RuGa2 (Fddd): calculated and measured properties

Formation energy. Measurements give -123 kJ/mol, or -0.425 eV per atom (formation enthalpy, by direct synthesis calorimetry) and -123 kJ/mol, or -0.4249 eV/atom (formation enthalpy, powder, high-temperature direct synthesis calorimetry). Calculations give -0.646 eV/atom with HSE06+D3, -0.452 eV/atom with DFT-LDA, -0.6 eV/atom with PBE0, -0.439 eV/atom with DFT (PBEsol), -0.387 eV/atom with DFT (PBE), -0.436 eV/atom with PET-OMATPES (a learned potential that was trained on r2SCAN), at its own relaxed structure and not DFT's, -0.584 eV/atom with HSEsol, -0.558 eV/atom with hybrid DFT (HSE06), -0.457 eV/atom with SCAN, -0.374 eV/atom with revPBE, -0.446 eV/atom with PET-MAD (a learned potential that was trained on r2SCAN), at its own relaxed structure and not DFT's, -0.491 eV/atom with revPBE+D3, -0.439 eV/atom with DFT (r2SCAN) and -0.468 eV/atom with r2SCAN+D3.

Debye temperature. In the lab it is 450 K (orthorhombic TiSi2 type, ceramic, from elastic constants, ultrasonic pulse echo). Calculations give 401.2 K with MACE-MPA-0 (machine-learned potential), 408.1 K with PET-OMAD-S (machine-learned potential), 446.2 K with DFT (r2SCAN) and 442.1 K with DFT (PBEsol).

Hole mobility at 300 K. Measurements give 129 cm²/(V s) (polycrystal, 95% dense, 1.1e+18 carriers per cm³, 300 K, Hall mobility, Hall effect). Calculations give 692.5 cm²/(V s) with PBEsol on HSE06 bands + SOC.

Band gap. In the lab it is 0.42 eV, 0.85 eV (optical gap, 298 K) and 0.36 eV (polycrystal, 95% dense, Arrhenius fit of resistivity above 500 K). Calculations give 0.16 eV with DFT-LDA, 0.09 eV with RPBE, 0.11 eV with vdW-DF3-opt2, 0.96 eV with GW (G0W0 from r2SCAN), 0.11 eV with optB86b-vdW, 0.06 eV with BEEF-vdW, 0.59 eV with hybrid DFT (HSE06), 0.14 eV with DFT (PBEsol), 0.42 eV with HSE03, 0.27 eV with r2SCAN+D3, 0.11 eV with DFT (PBE), 0.73 eV with MN12-SX, 1.21 eV with PBE0 and 0.33 eV with MGGAC.

Lattice thermal conductivity at 300 K. In the lab it is 7 W/(m K) (thermal conductivity, polycrystal, 95% dense, 295 K, laser flash). Calculations give 7.98 W/(m K) with DFT (PBEsol), 7.87 W/(m K) with Boltzmann equation in the hybrid HSE06, by the Boltzmann equation in HSE06, 8.36 W/(m K) with Boltzmann equation in r2SCAN+rVV10, 7.5 W/(m K) with Boltzmann equation in r2SCAN, 6.358 W/(m K) with PET-OMAD-S (machine-learned potential) and 7.6 W/(m K) with DFT (r2SCAN).

Heat capacity at 300 K. Measurements give 72.15 J/(mol K) (heat capacity, polycrystal, 300 K, laser flash). Calculations give 71.1 J/(K mol RuGa2) with DFT (PBEsol), 71.16 J/(K mol RuGa2) with DFT (r2SCAN) and 71.7 J/(K mol RuGa2) with PET-OMAD-S (machine-learned potential).